## Co8PdS8 (Fm-3m)
PBEsol+DMFT at 600 K with a fixed double counting results
minimum of the magnetic-ion character at the VBM and at the CBM (DMFT, 0 if gapless or if the gap is set by a wide band): 0.0 %
electronic heat capacity coefficient by DMFT: 19 mJ/(mol K²)

## monoclinic Fe1 Rh1 S4 (#14)
PBEsol+DMFT at 600 K with a fixed double counting results
minimum of the magnetic-ion character at the VBM and at the CBM (DMFT, 0 if gapless or if the gap is set by a wide band): 0.0 %
electronic heat capacity coefficient by DMFT: 19.2 mJ/(mol K²)

## millerite (NiS)
PBEsol+DMFT at 600 K with a fixed double counting results
minimum of the magnetic-ion character at the VBM and at the CBM (DMFT, 0 if gapless or if the gap is set by a wide band): 0.0 %
electronic heat capacity coefficient by DMFT: 3.4 mJ/(mol K²)
measured: NiS (NiAs type, P63/mmc): Sommerfeld coefficient 6 mJ/(mol K²) (approximate, metallic high-temperature or high-pressure phase)

## tetragonal Hg1 O8 V4 (#87), double counting: following, kelvin: 600
PBEsol+DMFT at 600 K results
minimum of the magnetic-ion character at the VBM and at the CBM (DMFT, 0 if gapless or if the gap is set by a wide band): 0.0 %
electronic heat capacity coefficient by DMFT: 143 mJ/(mol K²)

## C15 TaV2 (Fd-3m), double counting: fixed, kelvin: 600
PBEsol+DMFT at 600 K with a fixed double counting results
minimum of the magnetic-ion character at the VBM and at the CBM (DMFT, 0 if gapless or if the gap is set by a wide band): 0.0 %
electronic heat capacity coefficient by DMFT: 16.8 mJ/(mol K²)

## KNi2S2 (I4/mmm)
PBEsol+DMFT at 600 K with a fixed double counting results
minimum of the magnetic-ion character at the VBM and at the CBM (DMFT, 0 if gapless or if the gap is set by a wide band): 0.0 %
electronic heat capacity coefficient by DMFT: 25.5 mJ/(mol K²)
measured: Sommerfeld coefficient 68 mJ/(mol K²) (from 1.8 to 20 K, from the heat capacity, on a polycrystal)

## tetragonal O7 Rh2 Sr3 (#139), double counting: following, kelvin: 600
PBEsol+DMFT at 600 K results
minimum of the magnetic-ion character at the VBM and at the CBM (DMFT, 0 if gapless or if the gap is set by a wide band): 0.0 %
electronic heat capacity coefficient by DMFT: 41 mJ/(mol K²)

## CoO2 (Pnnm), double counting: following, kelvin: 600
PBEsol+DMFT at 600 K results
minimum of the magnetic-ion character at the VBM and at the CBM (DMFT, 0 if gapless or if the gap is set by a wide band): 0.0 %
electronic heat capacity coefficient by DMFT: 18.9 mJ/(mol K²)

## cubic perovskite SrMoO3, double counting: following, kelvin: 600
PBEsol+DMFT at 600 K results
minimum of the magnetic-ion character at the VBM and at the CBM (DMFT, 0 if gapless or if the gap is set by a wide band): 0.0 %
electronic heat capacity coefficient by DMFT: 8.0 mJ/(mol K²)
measured: SrMoO3 (Imma): Sommerfeld coefficient 7.9 mJ/(mol K²) (roughly, from the heat capacity, on single crystals)

## monoclinic Nb1 Se4 V1 (#10), double counting: fixed, kelvin: 600
PBEsol+DMFT at 600 K with a fixed double counting results
minimum of the magnetic-ion character at the VBM and at the CBM (DMFT, 0 if gapless or if the gap is set by a wide band): 0.0 %
electronic heat capacity coefficient by DMFT: 26.4 mJ/(mol K²)

## cubic Ac1 O3 Ti1 (#221), double counting: following, kelvin: 600
PBEsol+DMFT at 600 K results
minimum of the magnetic-ion character at the VBM and at the CBM (DMFT, 0 if gapless or if the gap is set by a wide band): 0.0 %
electronic heat capacity coefficient by DMFT: 8.0 mJ/(mol K²)

## trigonal Co1 Ni1 Se2 (#164), double counting: fixed, kelvin: 600
PBEsol+DMFT at 600 K with a fixed double counting results
minimum of the magnetic-ion character at the VBM and at the CBM (DMFT, 0 if gapless or if the gap is set by a wide band): 0.0 %
electronic heat capacity coefficient by DMFT: 18.4 mJ/(mol K²)

## tetragonal Ga3 Ti5 (#140), double counting: fixed, kelvin: 600
PBEsol+DMFT at 600 K with a fixed double counting results
minimum of the magnetic-ion character at the VBM and at the CBM (DMFT, 0 if gapless or if the gap is set by a wide band): 0.0 %
electronic heat capacity coefficient by DMFT: 36.8 mJ/(mol K²)

## orthorhombic H1 Ni1 Ti1 (#51), double counting: fixed, kelvin: 600
PBEsol+DMFT at 600 K with a fixed double counting results
minimum of the magnetic-ion character at the VBM and at the CBM (DMFT, 0 if gapless or if the gap is set by a wide band): 0.0 %
electronic heat capacity coefficient by DMFT: 12.9 mJ/(mol K²)

## CsCl-type TiNi, double counting: fixed, kelvin: 600
PBEsol+DMFT at 600 K with a fixed double counting results
minimum of the magnetic-ion character at the VBM and at the CBM (DMFT, 0 if gapless or if the gap is set by a wide band): 0.0 %
electronic heat capacity coefficient by DMFT: 8.0 mJ/(mol K²)

## PtRhO4 (I41md), double counting: following, kelvin: 600
PBEsol+DMFT at 600 K results
minimum of the magnetic-ion character at the VBM and at the CBM (DMFT, 0 if gapless or if the gap is set by a wide band): 0.0 %
electronic heat capacity coefficient by DMFT: 12.6 mJ/(mol K²)